Calculated properties

Nb₃Te₄ (P6₃/m, hexagonal) / DFT-LDA / B_0: 73 GPa [experiment: bulk modulus 70 GPa (synchrotron powder X-ray diffraction in a diamond anvil cell)]